Calculations on monoclinic In<sub>5</sub>AlGa<sub>2</sub>N<sub>8</sub> [No. 8] with GGA-PBEsol yield a mean atomic volume of 13.7 Å3/atom. With r²SCAN, we obtain for orthorhombic Ca(HF<sub>2</sub>)<sub>2</sub> [No. 70] a mean atomic volume of 10.5 Å3/atom. Calculations on monoclinic KBa<sub>4</sub>Cl<sub>10</sub> [No. 12] with r2SCAN+rVV10 yield a mean atomic volume of 31.9 Å3/atom. With PET-OMAD-S (machine-learned potential), we obtain for kotulskite (PdTe) a mean atomic volume of 21.1 Å3/atom. In the lab, PdTe (P63/mmc) shows a volume of 21.17 Å³/atom (diffraction). Calculations on orthorhombic La<sub>2</sub>NiPd [No. 38] with r²SCAN yield a mean atomic volume of 24.3 Å3/atom. With DFT-LDA, we obtain for rhombohedral PtRh [No. 166] a mean atomic volume of 14.0 Å3/atom. Calculations on GaAlSb2 [P3m1] with DFT-LDA yield a mean atomic volume of 28.1 Å3/atom. With HSE, we obtain for VWSiO5 [C2/c] a mean atomic volume of 11.9 Å3/atom. Calculations on orthorhombic ZrS<sub>5</sub> [No. 63] with vdW-DF3-opt2 yield a mean atomic volume of 22.0 Å3/atom. With r²SCAN, we obtain for trigonal SrLaTe<sub>2</sub> [No. 164] a mean atomic volume of 35.8 Å3/atom. Calculations on La3AgN [#63] with r2SCAN+rVV10 yield a mean atomic volume of 25.8 Å3/atom. With r²SCAN, we obtain for monoclinic NiAuBi<sub>3</sub> [No. 12] a mean atomic volume of 24.4 Å3/atom. With r²SCAN, we obtain for Ga4SiGeTe2 [I-4] a mean atomic volume of 26.2 Å3/atom. With PET-MAD-S 1.6 (machine-learned potential), we obtain for RuB [Immm] a mean atomic volume of 10.2 Å3/atom. Calculations on tetragonal CaGeAs<sub>2</sub> [No. 122] with MACE-MPA-0 (machine-learned potential) yield a mean atomic volume of 26.2 Å3/atom. Calculations on colquiriite-type LiCaCrF<sub>6</sub> with r2SCAN+U yield a mean atomic volume of 12.2 Å3/atom. Calculations on A15 Ta<sub>3</sub>Sn ((001)-plane biaxial strain: -2.4%) with HSE12s yield a mean atomic volume of 17.9 Å3/atom. As measured, unstrained Ta3Sn (Pm-3n) has a volume of 18.36 Å³/atom (diffraction). Calculations on BaSrCa2Si2 [Pmn21] with r²SCAN yield a mean atomic volume of 31.7 Å3/atom. Calculations on HfTi2C2 [R-3m] with r²SCAN yield a mean atomic volume of 13.2 Å3/atom. Calculations on tetragonal V<sub>4</sub>Ga<sub>2</sub>N [No. 141] with r²SCAN yield a mean atomic volume of 12.7 Å3/atom. With GGA-PBEsol, we obtain for NaCl-type ScSe ((001)-plane biaxial strain: -2%) a mean atomic volume of 18.9 Å3/atom. In the lab, unstrained ScSe (Fm-3m) shows a volume of 20.09 Å³/atom (diffraction). With r²SCAN, we obtain for tetragonal AgAu<sub>2</sub>Bi [No. 123] a mean atomic volume of 20.4 Å3/atom. Calculations on CS2 [Pbcn] (at 6 GPa) with rVV10 yield a mean atomic volume of 18.9 Å3/atom. Calculations on cubic Na<sub>3</sub>TeF [No. 221] ((001)-plane biaxial strain: -2.4%) with DFT-LDA yield a mean atomic volume of 18.4 Å3/atom.